Calculated properties

PBEsol run on MgCd2Sn2Se5 (No. 166) finished: V/N = 24 Å3/atom
r2SCAN run on Ca3LaPd2 (No. 26) finished: partial DOS of Ca 3d states at EF per eV and Ca atom = 0.47, partial DOS of La 5d states at EF per eV and La atom = 1.44, partial DOS of La 4f states at EF per eV and La atom = 0.096, partial DOS of Pd 4d states at EF per eV and Pd atom = 0.11
PET-MAD-S 1.6 (machine-learned potential) run on BaZnO2 (No. 152), -1% uniaxial strain along [1-100] finished: lowest zone-center optical phonon frequency (negative if imaginary) = 73.75 1/cm
HSE06 run on Rb3CrBr6 (R-3c) finished: computed electronic band gap = 3.1 eV
r2SCAN run on FeNi5Al6 (No. 65) finished: V/N = 12 Å3/atom
MACE-MPA-0+D3(BJ) (machine-learned potential) run on CaSe2O5 (No. 15) finished: V/N = 16 Å3/atom [observed: CaSe2O5 (Pbca): volume = 14.98 Å³/atom (diffraction)]
r2SCAN+rVV10 run on F-43m GaSb(110) on I-42d CuInTe2(110) (remark: this method missed its lab check) finished: CBM of GaSb relative to CuInTe2 = 0.13 eV
HSE06+D3 run on Lu2Mg2NiCuBi4 (No. 160) finished: net magnetization = 0.0 Bohr magnetons per atom
r2SCAN run on D022 VAl3(112) surface, outermost layer VAl3, subsurface VAl3 finished: work function φ = 4.3 eV
HSE06 run on SmTiO3Cl (No. 12), p-type conduction finished: maximum power factor per unit relaxation time (PF/τ) at 300 K = 23 ×10¹⁰ W/(m K² s), maximum power factor per unit relaxation time (PF/τ) at 600 K = 29 ×10¹⁰ W/(m K² s), maximum power factor per unit relaxation time (PF/τ) at 900 K = 30 ×10¹⁰ W/(m K² s)
r2SCAN+rVV10 run on C16H12FeN6S4 (No. 14) finished: iron 3d occupation number per atom = 6.1, band center ε_3d − EF of occupied Fe states = -3.94 eV, carbon 2p occupation number per atom = 2.5, band center ε_2p − EF of occupied C states = -6.37 eV, nitrogen 2p occupation number per atom = 3.5, band center ε_2p − EF of occupied N states = -5.81 eV
r2SCAN + SOC run on ZnAlPSe (No. 160), conduction-band electrons finished: peak relaxation-time-normalized power factor at 600 K with S at least 100 μV K⁻¹ in absolute value = 28 ×10¹⁰ W/(m K² s)
r2SCAN run on DyAlGe (No. 63) finished: Ge quadrupolar coupling magnitude = 30.1 MHz, highest ν_NQR(Ge) = 4.93 MHz
r2SCAN+rVV10 shifted to the HSE06 gap run on SrSnTe2 (No. 123) finished: computed absorption onset energy minus bandgap = 0.13 eV, E_onset (direct absorption, α = 10/μm) = 1.28 eV, coefficient of direct absorption for 589 nm light = 88 per μm, ideal solar cell efficiency η (thickness L = 0.5 μm, direct absorption) = 21.9 %
r2SCAN run on bixbyite In2O3, (Ga_In–Zn_In) defect complex finished: pair binding energy for Ga_In[0] + Zn_In[0] → (Ga_In–Zn_In)[0] (positive = bound) = 0.00 eV, pair binding energy for Ga_In[0] + Zn_In[-] → (Ga_In–Zn_In)[-] (positive = bound) = -0.01 eV
r2SCAN run on Fe7Pt(211) surface (No. 229), outermost layer 4 Fe, subsurface Fe3Pt finished: work function φ = 4.1 eV